When KAg(NO3)2 in #14 is calculated with r2SCAN, the bulk modulus is 26 GPa.

We ran r2SCAN on ordered Ba0.5Sr1.5Si in #26 and found that its bulk modulus is 30 GPa.

When Rb2Ag2ThO4 in C2/m is calculated with PBEsol, the bulk modulus is 54 GPa.

When AgTaF6 in #132 is calculated with r2SCAN, the bulk modulus is 41 GPa.

We ran r2SCAN on Sr2Ca6RhAu in #225 and found that its bulk modulus is 26 GPa.

When Fe2Se3 in C2/m is calculated with r2SCAN, the bulk modulus is 50 GPa.

When MgBiO3 in #146 is calculated with PBEsol, the bulk modulus is 116 GPa.

We ran r²SCAN+rVV10 on BI3 in P63/m and found that its bulk modulus is 8 GPa.

We ran r2SCAN on Pt2AuZn4 in Cmmm and found that its bulk modulus is 145 GPa.

As measured, MnB4 (P21/c) has a bulk modulus of 254 GPa (monoclinic, Peierls-distorted, synchrotron powder X-ray diffraction in diamond anvil cell). When MnB4 in P21/c is calculated with HSEsol, the bulk modulus is 301 GPa.

In experiments on ZrSiO4 (I41/amd), the bulk modulus is 227.9 GPa (zircon, single crystal, 298 K, adiabatic, nonmetamict). When zircon-type ZrSiO4 is calculated with optB86b-vdW, the bulk modulus is 217 GPa.

When Si2Se in Cmcm is calculated with r2SCAN, the bulk modulus is 29 GPa.

When Ti4PtAl5 in #123 is calculated with PET-OMat-S (machine-learned potential), the bulk modulus is 118 GPa.

When Na2RaSnSe4 in #121 is calculated with PBEsol, the bulk modulus is 28 GPa.

As measured, SnO2 (P42/mnm) has a bulk modulus of 218 GPa (cassiterite, isothermal). We ran AFQMC, under hydrostatic pressure on rutile SnO2 (r²SCAN-relaxed geometry) (remark: in a supercell of 12 atoms, carried to the infinite crystal by the RPA) and found that its bulk modulus is 212 GPa.

When LaAuSn2 in #11 is calculated with r2SCAN, the bulk modulus is 61 GPa.

When LaSnSbO6 in #149 is calculated with r2SCAN, the bulk modulus is 140 GPa.

We ran SevenNet-l3i5 (machine-learned potential) on CsAgPbF6 in P312 and found that its bulk modulus is 18 GPa.

We ran r2SCAN on NaRuAlH6 in #216 and found that its bulk modulus is 83 GPa.

We ran vdW-DF2 on K2SeCl4 in I4/mmm and found that its bulk modulus is 16 GPa.

We ran r2SCAN on SrAg2Se2 in #164 and found that its bulk modulus is 53 GPa.

When Y3Ga3Al in #12 is calculated with r2SCAN, the bulk modulus is 76 GPa.

When InGa2AlSb4 in #82 is calculated with PET-MAD-S 1.6 (machine-learned potential), the bulk modulus is 47 GPa.

We ran r2SCAN on BaGaSi in #187 and found that its bulk modulus is 54 GPa.